At the r2SCAN+rVV10 level, ZnMgTeSe in #160 shows an electric field gradient Vzz at Mg of 0.44 ×10²¹ V/m², an EFG asymmetry (Mg) of 0.00, an absolute value of the nuclear quadrupole coupling constant of magnesium of 2.13 MHz, a highest Mg NQR frequency of 0.640 MHz, an electric field gradient Vzz at Zn of -0.25 ×10²¹ V/m² and an EFG asymmetry (Zn) of 0.00.

According to isotropic Eliashberg theory in r2SCAN, In4Nb5Ca in #123 (spin-orbit: if heavy) has an isotropic Eliashberg Tc (r2SCAN, SOC-corrected where applicable) of 3.8 K.

According to r2SCAN, Bi2O6S in #15 has a root mean square displacement (RMSD) of O along the crystallographic a axis at 298 K of 0.117 Å, an rms displacement u_rms of O along [010] at T = 298 K of 0.111 Å and a root mean square atomic displacement (O, ∥ c, 298 K) of 0.101 Å.

According to r2SCAN+rVV10, rhombohedral Sb2Se3 in #166 (remark: may be too low, without LO-TO splitting) has a frequency of the highest phonon mode of 211 1/cm.

At the r2SCAN+rVV10 with HSE06 band edges level, bcc Li(111)/trigonal MgO2H2(0001) (remark: this method failed a lab check: a barrier's change between two metals on one substrate) shows an electron barrier height of 0.58 eV and a hole barrier height of 5.97 eV.

At the r2SCAN level, ZnGaAl in Amm2 shows an ε2 at 0.5 eV excluding the intraband (Drude) term of 80, an ε2 at 0.75 eV excluding the intraband (Drude) term of 75, an ε2 at 1 eV excluding the intraband (Drude) term of 37, an ε2 at 1.25 eV excluding the intraband (Drude) term of 51, an ε2 at 1.5 eV excluding the intraband (Drude) term of 56 and an ε2 at 2 eV excluding the intraband (Drude) term of 36.

At the r2SCAN+rVV10 level, a sheet of CrMnSe4 in P2/m (2 layers) shows a cleavage energy of 0.47 J m⁻².

According to r2SCAN, Cr3Mn3Ni16Si7 in R3m has a Cr 3d partial density of states at the Fermi level per eV per Cr atom of 0.62, a Mn 3d partial density of states at the Fermi level per eV per Mn atom of 0.29, a Ni 3d partial density of states at the Fermi level per eV per Ni atom of 0.57 and a Si 3p partial density of states at the Fermi level per eV per Si atom of 0.34.

According to HSE06+SOC, holes in YLaO3 in #73 (remark: The holes are so heavy that they may hop rather than move in bands, which the calculation assumes) has a maximum PF/τ at 300 K of 7.6 ×10¹⁰ W/(m K² s), a maximum PF/τ at 600 K of 9.8 ×10¹⁰ W/(m K² s) and a maximum PF/τ at 900 K of 11 ×10¹⁰ W/(m K² s).

According to r2SCAN, PtRh3Nb2 in #65 has a minimum niobium–rhodium bond distance d_min of 2.70 Å and a minimum rhodium–platinum bond distance d_min of 2.75 Å.

At the r2SCAN+rVV10 level, GaBr2 in #52 shows an isochoric specific heat capacity (298 K) of 0.315 kJ/(kg K).

According to PBEsol, NbS in #109 has a bulk elastic modulus of 201 GPa.

At the r2SCAN+U level, K2FeH3P2O8F2 in #4 shows a net magnetization of 0.27 T.

According to r2SCAN, Ga3RuPm2 in #194 has a heat of formation of -0.67 eV/atom.

At the HSE06 level, KCeP4O12 in P21/c shows a largest sphere-integrated Ce moment magnitude of 0.95 μ_B.

According to HSE06 with r2SCAN's spin-orbit shift, PtSeS on HfS2 has a calculated energy gap of the bottom layer of 2.01 eV and a calculated energy gap of the top layer of 2.11 eV.

According to r2SCAN, ordered Hf0.5Ti0.5W7 in #65 has an average partial charge on hafnium by Bader partitioning of 1.21 e, an average partial charge on titanium by Bader partitioning of 1.27 e and an average partial charge on tungsten by Bader partitioning of -0.18 e.

At the r2SCAN level, Mg5Y in #189 shows a N(EF) of 0.50 per eV per atom.

At the r2SCAN+rVV10 level, Zn3SrSb3 in #176 shows a Sr 4d partial density of states at the Fermi level per eV per Sr atom of 0.12, a Zn 3d partial density of states at the Fermi level per eV per Zn atom of 0.021, a Sb 5s partial density of states at the Fermi level per eV per Sb atom of 0.008 and a Sb 5p partial density of states at the Fermi level per eV per Sb atom of 0.69.

According to r2SCAN, SnTi4PN2 in #187 has a worst-axis ρ0λ of 35.8 ×10⁻¹⁶ Ω m².

At the r2SCAN level, AuPd3Sb6Te2 in #148 shows an ε2 at 3 eV excluding the intraband (Drude) term of 19 and an ε2 at 5 eV excluding the intraband (Drude) term of 6.1.

According to LDA (VWN), ordered Mg0.5Cd0.5Se in #123 has a density of states N(E) averaged over approximately EF ± 0.2 eV of 0.183 states/eV per atom and an average Fermi velocity of 3.465 10⁵ m/s.

At the r2SCAN level, AuCu2Hf in #59 shows a hafnium 5d occupation number per atom of 3.3, a barycentre of the filled part of the Hf 5d band referenced to the Fermi energy of -2.88 eV, a copper 3d occupation number per atom of 9.7, a barycentre of the filled part of the Cu 3d band referenced to the Fermi energy of -3.20 eV, a gold 5d occupation number per atom of 9.5 and a barycentre of the filled part of the Au 5d band referenced to the Fermi energy of -5.55 eV.

According to r2SCAN+U, h-Fe3O4 in #63 has a density of 5.56 g/cm3 and a formation energy with respect to competing phases of 91 meV per atom. Experimentally, Fe3O4 (inverse spinel, Fd-3m) has a density of 5.2 g/cm³.

At the r2SCAN with HSE06 band edges level, a vacancy on the S sublattice in InMg2AgS4 in #121 (at the defect's most favorable μ limit) (remark: further charges may be stable) shows a formation energy (charge +2, Fermi level at VBM) of 0.23 eV, a formation energy (charge +1, Fermi level at VBM) of 1.51 eV and a formation energy (charge 0, Fermi level at VBM) of 2.37 eV.

According to r2SCAN, InAu3Ba2 in #69 has an average partial charge on barium by Bader partitioning of 1.32 e, an average partial charge on gold by Bader partitioning of -0.87 e and an average partial charge on indium by Bader partitioning of -0.03 e.

According to r2SCAN, RbNa2AlF6 in P21/c has an electric field gradient Vzz at Rb of 4.19 ×10²¹ V/m², an EFG asymmetry (Rb) of 0.05, an absolute value of the nuclear quadrupole coupling constant of rubidium of 13.5 MHz, a highest Rb NQR frequency of 6.77 MHz, an electric field gradient Vzz at Na of 0.75 ×10²¹ V/m² and an EFG asymmetry (Na) of 0.73.

At the r2SCAN+rVV10 level, P63/mmc Mg(0001) on F-43m YPtSb(110) (remark: this method failed a lab check: work of separation) shows an interfacial work of separation of 1.55 J m⁻².

At the r2SCAN level, MnSi in #14 shows a bare plasma frequency ωpl of 2.78 eV, a root-mean-square Fermi velocity of 2.76 ×10⁵ m/s, an interconnect figure of merit ρλ of 19.1 ×10⁻¹⁶ Ω m², a minimum plasma frequency of 2.20 eV, a maximum plasma frequency of 3.21 eV and a best-axis ρλ of 15.1 ×10⁻¹⁶ Ω m². When MnSi (P213) is measured, the plasma energy is 2.3 eV (infrared optical conductivity).

At the r2SCAN level, ordered Mg0.5Zn2.5Hf2 in #123 (remark: metallic, and in good metals electrons carry most of the heat) shows a K/μ of 2.39, a longitudinal sound velocity vL of 4.03 km s⁻¹, a sound velocity vT (shear mode) of 2.09 km s⁻¹, a Debye sound velocity vD of 2.34 km s⁻¹, a θ_Debye of 268 K and a minimum lattice thermal conductivity κ_min of 0.68 W/mK.

At the r2SCAN level, IrRh2Ti in #123 shows a N(EF) of 0.71 per eV per atom.

At the HSE06 level, FeV3As4 in #6 shows a calculated bandgap energy of 0.00 eV.